compound, space group, case, functional, result, measured
CuAsTeSe, #160, -, r2SCAN shifted to the HSE06 gap + SOC, "n_o(589 nm) 3.53; n (E ∥ c, λ = 589 nm) 2.90", -
Y2ZrIr2In3, #38, -, r2SCAN, width of the energy range where the principal components of Re ε differ in sign 0.00 eV; mean imaginary dielectric constant ε₂ due to interband transitions at wavelengths of 800 to 2500 nm 46, -
Ga5Al, P21/m, -, r2SCAN, Ga-4s N(E_F) per eV per Ga atom 0.086; Ga-4p N(E_F) per eV per Ga atom 0.23; Al-3p N(E_F) per eV per Al atom 0.20, -
cubic scandium oxide, #206, substitutional magnesium impurity at the scandium site complexed with a substitutional aluminum impurity at the scandium site, HSE06, "complex binding energy (E_F = E_v + E_g/2, > 0 is attractive) -0.08 eV; complex binding energy (n-type limit, E_F = E_c, > 0 is attractive) -0.19 eV; complex binding energy (neutral defects, > 0 is attractive) 0.17 eV", -
cubic Ba2MgWO6(110)/cubic SiGe(110) interface, -, -, r2SCAN+rVV10 with HSE06 band edges, band offset VBM(Ba2MgWO6) − VBM(SiGe) -3.91 eV; band offset CBM(Ba2MgWO6) − CBM(SiGe) -0.631 eV, -
YbRuO3, Pnma, -, SevenNet-0 (machine-learned potential), E_form -2.0 eV atom⁻¹, -
ScHf2Zr3, P-62m, -, r2SCAN, mean atomic volume 23 Å^3/atom, -
YZr2P3, #71, -, r2SCAN, Y-4d N(E_F) per eV per Y atom 0.28; Zr-4d N(E_F) per eV per Zr atom 0.66; P-3p N(E_F) per eV per P atom 0.11, -
LuNi7O12, #204, -, HSE06, calculated spin-resolved band gap (one channel) 3.04 eV, -
Na4Fe2Mo3O14, R3m, -, r2SCAN+U, energy gain ΔE of the spin-spiral (SS) state vs. the lowest collinear state 14.3 meV per magnetic atom; magnitude of the spin-spiral wave vector q 364 ° per nm; spin-spiral period length 2π/q 10 Å; deviation from collinearity of the nearest mutually rotated spins in the spin spiral 60 °, -
CdZnTeSe, #24, holes, HSE06 + SOC, peak τ-scaled power factor σS²/τ at 300 K under the constraint abs(S) ≥ 100 μV K⁻¹ 5.6 ×10¹⁰ W/(m K² s), -
delafossite CuRhO2, #166, temperature: 300, Boltzmann equation in r2SCAN, "directionally averaged lattice contribution to the thermal conductivity at 300 K (DFT, r2SCAN) 79.5 W m-1 K-1; smallest principal value of the lattice thermal conductivity tensor at 300 K from the Boltzmann transport equation with r²SCAN 77.26 W m-1 K-1; highest-to-lowest directional ratio of lattice thermal conductivity κ_l at 300 K obtained by solving the BTE with r2SCAN force constants 1.04; average phonon linewidth-to-frequency ratio at 300 K from the Boltzmann transport equation with r2SCAN 0.52 %; proportion of κ_L due to wave-like phonon tunnelling at 300 K (Boltzmann equation, r2SCAN) 0.10 %", -
tetragonal Ca4As2O(001) on top of tetragonal InGaSb2(001) [zincblende (100)], -, -, r2SCAN+rVV10, ideal work of separation 0.89 J m-2; shortest nearest-neighbor distance across the interface 2.74 Å; interface dipole potential -1.34 eV, -
calcio-olivine (dicalcium silicate), -, -, r2SCAN+D3(BJ), "lowest optical-branch frequency at the BZ center (negative for an imaginary mode) 73.80 cm⁻¹; average ε_∞ 2.831; n_avg (long-wavelength limit, mean over directions) 1.683", "refractive index 1.642 (powder, at 589 nm, least principal value, petrographic microscope)"
CaNiAuSi2, #119, -, HSE06, mean atomic volume 17 Å^3/atom, -
C9H4FeN2O4, #14, -, r2SCAN+rVV10, formation energy relative to the convex hull 190 meV per atom; cohesive energy 5.66 eV atom⁻¹; calculated density 2.23 g cm⁻³, -